| compound | symmetry | method | linear birefringence | index of refraction (n) | experiment |
|---|---|---|---|---|---|
| TlInS2 | R-3m | r²SCAN, of the electrons alone, at long wavelengths | 0.378 | 2.959 | TlInS2 (C2/c): refractive index = 2.58 (at 1100 nm, in the basal plane, 300 K, reflection and transmission) |
| InAlS3 | P61 | r²SCAN, of the electrons alone, at long wavelengths | 0.054 | 2.237 | - |
| Sr3Si9B36C | R3m | r²SCAN, of the electrons alone, at long wavelengths | 0.065 | 2.953 | - |
| MnSiP5 | C2/m | r²SCAN, of the electrons alone, at long wavelengths | 0.063 | 4.079 | - |
| schafarzikite-type MgSb2O4 | - | r²SCAN, of the electrons alone, at long wavelengths | 0.081 | 2.050 | - |
| AuScS2 | Pnma | r²SCANh, of the electrons alone, at long wavelengths | 0.378 | 2.803 | - |
| CaHfBr6 | P-31m | PBE0, of the electrons alone, at long wavelengths | 0.130 | 1.588 | - |
| NaScTi2O6 | R-3 | PBE0, of the electrons alone, at long wavelengths | 0.523 | 1.879 | - |
| rhombohedral BTO | - | r²SCAN, of the electrons alone, at long wavelengths | 0.109 | 2.290 | BaTiO3 (phase not stated): refractive index = 2.4 (single crystal, at 589 nm, described as isotropic); BaTiO3 (tetragonal, P4mm): size of the birefringence = 0.055 (single crystal, 298 K, negative, n_c - n_a = -0.055) |
| NbSbO4 | Pc | r²SCANh, of the electrons alone, at long wavelengths | 0.184 | 2.331 | NbSbO4 (stibiocolumbite, Pna21): refractive index = 2.46 (at 589 nm, greatest principal value) |
| ZrMo2O8 (zirconium molybdate) | P-3m1 | r²SCAN, of the electrons alone, at long wavelengths | 0.165 | 1.972 | - |
| Li13I17 | Fmm2 | r²SCAN, of the electrons alone, at long wavelengths | 0.252 | 2.009 | - |
| Na3TaSeS3 | R3c | r²SCAN, of the electrons alone, at long wavelengths | 0.048 | 2.124 | - |